Task: estimate the r2SCAN+rVV10 result for In16.1O58.1Ga16.1Zn9.7 glass (remark: a learned potential made the glass; this method failed its lab check; its conductivities tend to be low).
Answer: Allen–Feldman (AF) thermal conductivity at room temperature 0.775 W/m-K and thermal diffusivity α at room temperature 0.303 mm²/s

Task: estimate the DFT (r2SCAN) result for Sr2Pt2Sn (C2/c).
Answer: CIE L* 77, a* value 0.00, CIELAB b* 5 and chroma C* 5

Q: What does DFT (r2SCAN) give for Ni2In-type MnCoSi (P63/mmc)?
A: The average volume per atom is 11.6 Å^3/atom.
In experiments on MnCoSi (Pnma), the volume is 12.27 Å³/atom (diffraction).

Q: What does r2SCAN+rVV10 give for Ba2ZnPN (P21/m)?
A: The electron effective mass along an axis tilted 11 degrees from [101] is 0.54 m_e, the electron effective mass me* along the b direction is 0.57 m_e and the electron effective mass along an axis tilted 4 degrees from [10−1] is 2.0 m_e.

Task: estimate the r2SCAN+rVV10 result for P6/mmm TaB2(0001) on Ima2 Ca2Ga2O5(110).
Answer: minimum interfacial distance 1.83 Å and dipole-induced potential shift at the interface 1.60 eV

Task: estimate the DFT (r2SCAN) result for FeRhPt3 (Cmcm).
Answer: number of 3d electrons per iron atom in filled states 6.4, EF-referenced center of mass of the occupied Fe 3d partial DOS -3.89 eV, number of 4d electrons per rhodium atom in filled states 8.3, EF-referenced center of mass of the occupied Rh 4d partial DOS -2.80 eV, number of 5d electrons per platinum atom in filled states 9.0 and EF-referenced center of mass of the occupied Pt 5d partial DOS -3.60 eV

Task: estimate the r2SCAN+SOC result for conduction electrons in TeSe2 (R-3m) (remark: The undoped crystal's own electrons and holes change the coefficient by 10 μV/K or more up to 10¹⁸ per cm³ at 300 K, up to 10¹⁹ at 600 K and up to 10¹⁹ at 900 K, and the second set's often at heavier doping and lower temperature too. Those values hang on the gap, and on giving electrons and holes the same relaxation time. r2SCAN usually makes a gap too narrow. HSE06 gives these bands a gap of 0.21 eV).
Answer: S (600 K, doping 1e+18 cm⁻³) -49 μV K⁻¹, S (600 K, doping 1e+19 cm⁻³) -102 μV K⁻¹ and S (600 K, doping 1e+20 cm⁻³) -75 μV K⁻¹

Task: estimate the DFT (r2SCAN) result for Ra2LaTaO6 (C2/m).
Answer: number of 2p electrons per oxygen atom in filled states 5.0 and VBM-referenced center of mass of the occupied O 2p partial DOS -1.48 eV

Q: What does DFT (r2SCAN) give for BaRhGe2 (Cmcm)?
A: The number of 4p electrons per germanium atom in filled states is 3.0 and the EF-referenced center of mass of the occupied Ge 4p partial DOS is -2.60 eV.

Q: What does r2SCAN with HSE06 band edges give for interstitial oxygen in NaSn2(PO4)3 (R-3c) (remark: further charges may be stable)?
A: The number of unpaired electrons per defect of charge +1 is 1, the number of unpaired electrons per defect of charge 0 is 0.00 and the number of unpaired electrons per defect of charge -2 is 0.00.

Q: What does r2SCAN+rVV10 with HSE06 band edges give for Hg on Se's site in BaHgSe2 (Pmc21) (site 2a at 0 0.23 0.62, in the growth that favours it most)?
A: The charge-state +2 formation energy (EF at the VB maximum) is -0.86 eV, the charge-state +1 formation energy (EF at the VB maximum) is 0.35 eV, the charge-state 0 formation energy (EF at the VB maximum) is 1.33 eV, the charge-state -1 formation energy (EF at the VB maximum) is 2.87 eV and the charge-state -2 formation energy (EF at the VB maximum) is 4.20 eV.

Task: estimate the DFT (r2SCAN) result for SrPd2Al3 (P6/mmm).
Answer: hyperbolic spectral bandwidth Δ(ħω) 0.00 eV and average imaginary part of the interband relative permittivity (800–2500 nm) 43

Task: estimate the DFT (r2SCAN) result for YbAsS (Pnma).
Answer: average volume per atom 21.6 Å^3/atom

Q: What does r2SCAN+U give for LiMnPO4 (Cmcm)?
A: The B0 is 114 GPa.

Task: estimate the DFT (LDA) result for NbRhSn half-Heusler.
Answer: average volume per atom 18.7 Å^3/atom
When NbRhSn (F-43m) is measured, the volume is 19.21 Å³/atom (diffraction).

Q: What does r2SCAN+rVV10 give for amorphous Bi44Ge5Te51 oxide (remark: a learned potential made the glass)?
A: The mean Born effective charge of bismuth is 4.32 e, the mean Born effective charge of germanium is 3.73 e, the mean Born effective charge of oxygen is -2.32 e and the mean Born effective charge of tellurium is 3.97 e.

Q: What does DFT (r2SCAN) give for TiCo4Ir (F-43m) (remark: doubtful)?
A: The heat of formation is -0.27 eV/atom.

Q: What does r2SCAN+SOC give for ZrFe4In (F-43m)?
A: The magnetization due to electron spin is 1.16 T.

Task: estimate the r2SCAN+SOC result for In2S3 (Imm2).
Answer: intrinsic charge-carrier density (ni, 900 K) 2.9e+16 cm^-3

Task: estimate the r2SCAN+U result for a random alloy of GdNi0.75Fe0.25O3 (Pnma).
Answer: mean nearest-neighbour Ni–O distance 1.98 Å and mean nearest-neighbour Fe–O distance 1.96 Å

Q: What does DFT (r2SCAN) give for ordered Mg0.75Cd0.25O (Pmmm)?
A: The average LO phonon energy is 69 meV.

Task: estimate the optPBE-vdW result for calcium at the strontium position in Sr2FeAuO6 (R-3) (1 in 6) (remark: not the ground state; doubtful: the moment doesn't fit the electron count, so bands are partly filled on this k-mesh).
Answer: M_tot per cell 13.16 μ_B and largest local magnetic moment (spin contribution) 3.316 μ_B

Task: estimate the Boltzmann transport at a constant relaxation time (r2SCAN's bands fitted to HSE06's, with spin-orbit coupling) result for ordered HgW1.5Mo0.5Se3S (P-3m1) (temperature: 600, bands: hse06, doping: 19).
Answer: thermopower at 600 K for 10¹⁹ cm⁻³ hole doping within the constant scattering time approximation 378 μV K⁻¹, hole conductivity effective mass at 600 K and a carrier concentration of 10¹⁹ cm⁻³ 0.47 m_e, hole Fermi-surface complexity factor (carrier density 10¹⁹ cm⁻³, T = 600 K) 2.9, p-type PF_max (600 K, τ = 10 fs) 25.1 μW/(cm K²), p-type PF_max (best axis, 600 K, τ = 10 fs) 37.8 μW/(cm K²) and peak σS² along the most favourable axis relative to σS² along the least favourable axis at equal p-type doping (600 K) 1000

Q: What does r2SCAN+rVV10 shifted to the HSE06 gap give for C39H31NO4S (P1)?
A: The static index of refraction (electronic only) is 1.82, the ε_inf is 3.30, the RI at 589 nm is 1.90, the long-wavelength refractive-index anisotropy is 0.258, the birefringence (λ = 589 nm) is 0.332 and the Abbe number Vd is 11.

Task: estimate the DFT (r2SCAN) result for Ac2UNpN6 (Fm-3m).
Answer: heat of formation -1.56 eV/atom

Q: What does r2SCAN+rVV10 with HSE06 band edges give for a terbium vacancy in Tb2SiCl2 (P-3m1) (in the growth that favours it most)?
A: The charge-state +3 formation energy (EF at the VB maximum) is 3.47 eV, the charge-state +2 formation energy (EF at the VB maximum) is 3.50 eV, the charge-state +1 formation energy (EF at the VB maximum) is 3.66 eV and the charge-state 0 formation energy (EF at the VB maximum) is 3.84 eV.

Q: What does r2SCAN+rVV10 give for a cubic Pb(100)/cubic Co(100) stack?
A: The work per unit area to separate the interface into two free surfaces is 2.12 J m⁻², the minimum interfacial distance is 2.81 Å and the contact potential is -0.54 eV.

Task: estimate the r2SCAN+U result for Cu8Mn7FeO16 (P-1) (remark: the magnetic order is undecided).
Answer: maximum local magnetic moment 3.94 μ_B, magnetization 0.03 T and energy of the lowest non-ferromagnetic order relative to the ferromagnetic state -26 meV per magnetic atom

Q: What does r2SCAN+SOC give for MgTiIrAl (F-43m)?
A: The valence-band spin splitting Δv is 0.00 meV, the valence-band spin-splitting constant is 0.07 eV Å and the magnitude of the conduction-band spin splitting is 0.00 meV.

Q: What does r2SCAN with HSE06 band edges give for Ta4Co5As5 (I-4)?
A: The p-type pinning energy E_pin(p) − E_VBM is 0.77 eV and the EC − EF at the n-type dopability limit is -0.06 eV.

Q: What does DFT (r2SCAN) give for AuInSTe (I212121) (on the lattice of AgInSTe)?
A: The minimum optical phonon frequency ω_min at the Γ point (imaginary modes negative) is -28.67 1/cm.

Task: estimate the optB86b-vdW result for PdTe2 (R-3m).
Answer: volumetric mass density 7.68 g/cm³, signed distance to the hull of all other phases (positive above) 73 meV/atom and DOS(EF) 0.52 per eV per atom
Measurements on PdTe2 (CdI2 type, P-3m1) find a density of 8.29 g/cm³ (polycrystal).